Computed values

Calculations on MgCN2 in P63/mmc (+6.75% shear strain between [1-100] and [0001]) with GW (G0W0@PBEsol) yield a calculated bandgap energy of 6.15 eV.

With LDA, we obtain for trigonal Hg2Be2SSe3 in P3m1, no. 156 a calculated bandgap energy of 0.00 eV.

Calculations on tetragonal Ba2SeH2 in I4/mmm, no. 139 (in the Sr2SeH2 lattice) with SCAN0 yield a calculated bandgap energy of 3.85 eV.

With HSE06, we obtain for rhombohedral CaY4ReIr2AlH24 in R3m, no. 160 a calculated bandgap energy of 2.28 eV.

Calculations on La2Ni3ZnSb4 in P-4m2 (+1% uniaxial strain along [110], other dimensions held) with r2SCAN yield a calculated bandgap energy of 0.00 eV.

With HSE06, we obtain for tetragonal CsLi2F3 in I4/mmm, no. 139 a calculated bandgap energy of 9.37 eV.

With HSE06, we obtain for Tb2ZrS5 in Pnma (remark: 4f levels left out) a calculated bandgap energy of 1.97 eV.

With HSE06, we obtain for cubic Cs2CrF6 in Fm-3m, no. 225 a calculated bandgap energy of 3.28 eV.

Calculations on rhombohedral Zn2LaBiO6 in R-3, no. 148 with WC yield a calculated bandgap energy of 1.67 eV.

Calculations on monoclinic Fe5Ge2 in C2/m, no. 12 with r2SCAN yield a calculated bandgap energy of 0.00 eV.

Calculations on orthorhombic ScNbO4 in Cmmm, no. 65 (-1.6% [100] uniaxial strain) with r2SCAN yield a calculated bandgap energy of 2.45 eV. Measurements on unstrained ScNbO4 (monoclinic wolframite-type, P2/c) find a band gap of 4.8 eV (powder, UV-vis diffuse reflectance).

Calculations on tetragonal TaBO4 in I41/a, no. 88 with HSE06 yield a calculated bandgap energy of 4.75 eV.

With r2SCAN, we obtain for orthorhombic Li3MnN2 in Ibam, no. 72 a calculated bandgap energy of 0.00 eV.

Calculations on tetragonal K3PaS8 in I-42m, no. 121 with HSE06 yield a calculated bandgap energy of 2.65 eV.

With HISS+SOC, we obtain for hexagonal LaNiGe in P-6m2, no. 187 a calculated bandgap energy of 0.00 eV.

With HSE06, we obtain for CsNpVBr6 in P312 a calculated bandgap energy of 3.75 eV.